Simulation summary

Task: estimate the rMGGAC result for hexagonal sodium tantalum oxide NaTaO₂ [P6₃/mmc].
Answer: electron effective mass 1.18 mₑ

Q: What does r²SCAN give for Ca2HfTiN4 [P2/m]?
A: The rate of change of the band gap with pressure is -7.9 meV/GPa, the calculated dE_g/d ln V is 1.46 eV, the calculated logarithmic volume derivative of the minimum direct bandgap is 1.46 eV and the bulk modulus (K) is 186 GPa.

Task: estimate the r2SCAN+U result for monoclinic CrO₆SbZn₂ [P2₁/m].
Answer: K/μ 2.07, longitudinal sound velocity vL 7.15 km/s, transverse speed of sound 3.87 km/s, Debye sound velocity vD 4.32 km/s, characteristic Debye temperature Θ 593 K and minimum lattice thermal conductivity κ_min 1.8 W/(m K)

Task: estimate the r2SCAN+rVV10 result for HfMo₂(100)/Cu₂HgGeS₄(001) (remark: this method failed a lab check: work of separation).
Answer: work per unit area to separate the interface into two free surfaces 3.91 J m⁻²

Task: estimate the r2SCAN+rVV10 result for tetragonal lanthanum yttrium zirconium oxide La₂YZrO [P4/mmm].
Answer: ε2 at 3 eV excluding the intraband (Drude) term 9.6 and ε2 at 5 eV excluding the intraband (Drude) term 5.0

Task: estimate the r²SCAN result for crystalline Nb3ZrN4 on amorphous HfO2 with 2 O/nm² between them (remark: a learned potential made the glass).
Answer: vacuum WF of the gate electrode with the dielectric removed 4.906 eV and rigid work of separation 4.002 J m⁻²

Task: estimate the B3PW91 result for monoclinic ordered Hf₀.₅Zr₀.₅S₃ [Pm].
Answer: calculated direct band gap 2.410 eV and optical transition energy (median) 6.671 eV

Task: estimate the HSE06 result for monoclinic nickel manganese sulfide Ni₂MnS₆ [C2/m].
Answer: calculated direct gap Eg^dir 0.58 eV

Task: estimate the r2SCAN+rVV10 with HSE06 band edges result for In2Se3-oct on ZrSeS (remark: this method failed a lab check: barrier for holes).
Answer: VBO (ZrSeS − In₂Se₃-oct) 0.657 eV

Task: estimate the r²SCAN result for Heusler Cu₂InLu [Fm3̄m].
Answer: EPC constant λ 0.32, partial λ of the lowest three phonon branches relative to λ_tot 48 %, superconducting transition temperature 0.00 K, superconducting Tc from anisotropic theory 0.00 K, electronic specific heat coefficient γ including electron-phonon enhancement 4.3 mJ/(K² mol of formula units) and electronic density of states N(EF) for both spin directions 0.35 per eV per atom

Q: What does r²SCAN give for LiSiB [F-43m]?
A: The electron DOS mass mde is 0.71 mₑ, the Nc at 300 K is 1.5e+19 per cm³, the energy separation between the two lowest conduction bands is 2.30 eV, the effective mass of a hole (m*h) is 0.29 mₑ, the hole density-of-states effective mass is 1.2 mₑ and the effective density of states in the valence band at 300 K is 3.4e+19 per cm³.

Q: What does r²SCAN give for hexagonal calcium zinc fluoride Ca₄Zn₃F₁₄ [P6̄2m]?
A: The mh* (ab plane) is 21 mₑ and the mh* along c is 4.1 mₑ.

Task: estimate the r²SCAN result for Sc4Pd2Cu [R-3m].
Answer: DOS at EF 0.70 per eV per atom

Q: What does optPBE-vdW give for orthorhombic ordered Mg₀.₂₅Cd₀.₇₅Se₀.₂₅Te₀.₇₅ [Pmm2] (uniaxially strained by -2% along [010])?
A: The cell volume per atom is 34.0 Å3/atom.

Task: estimate the r²SCAN result for Pd3Ga2Al8 [Cmmm].
Answer: ε2 at 0.5 eV excluding the intraband (Drude) term 68, ε2 at 0.75 eV excluding the intraband (Drude) term 52, ε2 at 1 eV excluding the intraband (Drude) term 41, ε2 at 1.25 eV excluding the intraband (Drude) term 35, ε2 at 1.5 eV excluding the intraband (Drude) term 28 and ε2 at 2 eV excluding the intraband (Drude) term 36

Task: estimate the Boltzmann equation in PET-MAD, on a structure that the potential relaxed and DFT didn't result for hexagonal barium magnesium platinum oxide BaMgPt₂O₆ [P6₃/mcm] (temperature: 300).
Answer: mean lattice thermal conductivity κL at 300 K (BTE, machine learning potential) 9.16 W/(m K), lattice thermal conductivity (LTC) along the highest-LTC direction, MLFF-based BTE, 300 K 12.61 W/(m K), smallest principal value of the MLIP-based BTE lattice thermal conductivity tensor at 300 K 2.26 W/(m K), lattice thermal conductivity anisotropy ratio κ_max/κ_min at 300 K (BTE, machine-learned potential) 5.59, isotopically pure mean κL at 300 K (MLIP, BTE) 9.45 W/(m K) and MLIP-predicted mean relative line width of the phonon modes at 300 K from the Peierls-Boltzmann equation 1.04 %

Task: estimate the r2SCAN with HSE06 band edges result for Nb3Rh on amorphous SiO2 (remark: a learned potential made the glass; doubtful).
Answer: Schottky barrier to the valence band 5.181 eV

Task: estimate the r2SCAN+U result for tetragonal aluminum titanium oxide AlTi₂O₄ [I4̄].
Answer: magnetic moment per atom 0.00 μB per atom

When Ba3SiI2 (Fddd) is measured, the volume is 43.50 Å³/atom (diffraction).
Task: estimate the PET-MAD-S 1.6 (machine-learned potential) result for Ba3SiI2 [Immm].
Answer: cell volume per atom 43.9 Å3/atom

Task: estimate the r²SCAN result for Zr3Rh2PdZn3 [P-62m].
Answer: cell volume per atom 16.9 Å3/atom

Q: What does r2SCAN+U give for trigonal rubidium barium molybdenum fluoride RbBaMoF₆ [P3̄1c]?
A: The E_above_hull is 58 meV/atom and the ρ_calc is 4.20 g/cm³.

Task: estimate the r²SCAN result for tetragonal Ti₂TaRh₃ intermetallic [P4/mmm].
Answer: shortest Ti–Rh distance 2.64 angstrom and shortest Ta–Rh distance 2.82 angstrom

Q: What does r²SCAN give for rhombohedral In₂Pb₂STe₄ [R3m] (remark: doubtful: it includes the strain energy of another functional's geometry)?
A: The E_f is -0.42 eV/atom.

Q: What does DD-RSH-CAM give for a sulfur monovacancy in trigonal ordered MgTe₀.₅S₀.₅ [P3m1] (remark: further charges may be stable)?
A: The ε(0/2+) − Ev is 1.68 eV, the Ec − ε(0/2+) is 1.41 eV, the acceptor ionization energy (1-/0) is 3.00 eV and the Ec − ε(1-/0) is 0.09 eV.

Q: What does r2SCAN+SOC give for electrons in antifluorite Mg2Ge [Fm-3m] (remark: The undoped crystal's own electrons and holes change the coefficient by 10 μV/K or more up to 10¹⁹ per cm³ at 600 K and up to 10¹⁹ at 900 K, and the second set's often at heavier doping and lower temperature too. Those values hang on the gap, and on giving electrons and holes the same relaxation time. r2SCAN usually makes a gap too narrow. HSE06 gives these bands a gap of 0.44 eV)?
A: The Seebeck coefficient at 300 K and a carrier concentration of 1e+18 cm⁻³ is -422 uV/K, the Seebeck coefficient at 300 K and a carrier concentration of 1e+19 cm⁻³ is -230 uV/K, the Seebeck coefficient at 300 K and a carrier concentration of 1e+20 cm⁻³ is -82 uV/K and the Seebeck coefficient at 300 K and a carrier concentration of 1e+21 cm⁻³ is -31 uV/K.

Task: estimate the r2SCAN+rVV10 result for La2Ni2Te [P-6m2].
Answer: La 5d projected DOS at the Fermi level (states/eV per La atom) 1.04, La 4f projected DOS at the Fermi level (states/eV per La atom) 0.052, Ni 3d projected DOS at the Fermi level (states/eV per Ni atom) 0.94, Te 5s projected DOS at the Fermi level (states/eV per Te atom) 0.011 and Te 5p projected DOS at the Fermi level (states/eV per Te atom) 0.11

Q: What does r²SCAN give for orthorhombic Ge₃O₄ [Pbam]?
A: The dimensionless Fröhlich coupling strength for electrons is 1.95, the e⁻ polaron binding energy is 130 meV, the polaron-renormalized electron effective mass is 1.2 mₑ, the Frohlich coupling strength for holes is 2.43, the polaron binding energy Ep (holes) is 162 meV and the effective mass of the hole polaron is 2.2 mₑ.

Task: estimate the a learned potential result for melt-quenched amorphous Ge₃₈S₆₂.
Answer: volumetric mass density 2.929 g/cm³, atom density 37.149 atoms/nm³ and ⟨CN⟩ 2.721

Q: What does r2SCAN+U shifted to the HSE06 gap give for monoclinic barium copper chromium fluoride Ba₂CuCr₂F₁₄ [C2/c]?
A: The calculated absorption threshold measured from the band-gap energy is 0.03 eV, the threshold energy for direct absorption of 10 per micrometer is 2.12 eV and the direct-transition absorption coefficient α(589 nm) is 0.00 per μm.

Task: estimate the r²SCAN result for orthorhombic yttrium manganese boride Y₂MnB₁₀ [Pbam].
Answer: maximum local spin magnetic moment μ_spin within a sphere 1.98 μ_B and E(best non-AM order) − E(best AM order) -33 meV per magnetic atom

Task: estimate the PET-OMAD-S (machine-learned potential) result for cubic CaLaAg₂ intermetallic [Fm3̄m].
Answer: lowest q = 0 optical phonon frequency ν_opt (minus sign if imaginary) 64.99 cm^-1

Q: What does r2SCAN+rVV10 with HSE06 band edges give for I on Se's site in InSe3 [P1] (site 1a at 0.56 0.9 0.86)?
A: The no-phonon line energy for hole trapping by the defect in charge state -1 is 0.72 eV, the relaxation energy for hole capture in charge state -1 is 0.40 eV, the avg. phonon energy (h⁺ capture at q = -1) is 9 meV, the Huang–Rhys factor (lower bound) for hole capture in the -1 charge state is 44.8 and the classical hole capture barrier (q = -1) is 0.07 eV.